DFT results

Calculations on a random alloy of Sr1.3Ca0.7CuO3 (space group Immm) with r2SCAN yield a cell volume per atom of 13.8 Å^3/atom.

Calculations on cubic KZnF3(110) on a cubic GaP(110) substrate with r²SCAN+rVV10 yield a separation work of 0.991 J/m², a minimum interfacial distance of 1.95 angstrom and an interface dipole potential step ΔV of 0.976 eV.

Calculations on CaHfIr2 (space group P4/mmm) with r2SCAN yield an average Ca Bader charge of 1.31 e, an average Hf Bader charge of 1.83 e and an average Ir Bader charge of -1.57 e.

Calculations on LaPtP (space group I41md) with HSE06 yield a calculated Eg of 0.00 eV.

With r²SCAN+rVV10 with HSE06 band edges, we obtain for cubic ZnGa2O4(100) on cubic MgO(100) a barrier height for holes going from ZnGa2O4 to MgO of -1.95 eV and a barrier height for electrons going from MgO to ZnGa2O4 of -4.23 eV.

With r²SCAN+SOC, we obtain for CoNi3 (space group P63/mmc) a magneto-crystalline anisotropy energy density K_MCA of 1.23 MJ/m³, a magnetic anisotropy energy (MAE) of 0.081 meV per magnetic atom, an anisotropy field of 2.7 T, a magnetic hardness parameter κ of 1.10, a theoretical maximum energy product of 255 kJ/m³ and a spin contribution to the magnetization of 1.13 T. Experiment gives CoNi3 (alloy, Fm-3m) a saturation moment per atom of 0.9625 μB (magnetic induction).

With r2SCAN, we obtain for Hf4AlAs (space group I422) a cell volume per atom of 19.4 Å^3/atom.

With r²SCAN+rVV10, we obtain for amorphous Ta81Hf11Ga8 oxide (remark: a learned potential made the glass) a density ρ of 7.568 g cm⁻³, a tensile modulus of 102.640 GPa, an average number of nearest neighbors per cation of 5.663, an average bond length d_avg of 1.970 angstrom and a formation energy relative to the pure elements of -3.030 eV atom⁻¹.

With r2SCAN, we obtain for Rb4K2Be2O5 (space group C2/m) an energy separation between the two highest valence bands of 0.02 eV.

Calculations on LaZrZn2 (space group P4/mmm) with r2SCAN yield a ρλ figure of merit along the worst transport axis of 30.0 ×10⁻¹⁶ Ω m².

Calculations on CoSbTe3 (space group Pnma) with r²SCAN+rVV10 yield a plasma energy of 0.30 eV, a vF,rms of 1.96 ×10⁵ m/s, a lowest free-carrier plasma energy of 0.28 eV and a ħω_p (max) of 0.31 eV.

Calculations on Cs4Ag3F10 (space group I4/mmm) with r2SCAN yield a plasma energy of 2.26 eV, a vF,rms of 4.03 ×10⁵ m/s, a product of electrical resistivity ρ and carrier mean free path λ of 39.6 ×10⁻¹⁶ Ω m², a lowest free-carrier plasma energy of 0.08 eV, a ħω_p (max) of 2.77 eV and a figure of merit ρλ along the optimal transport axis of 26.4 ×10⁻¹⁶ Ω m².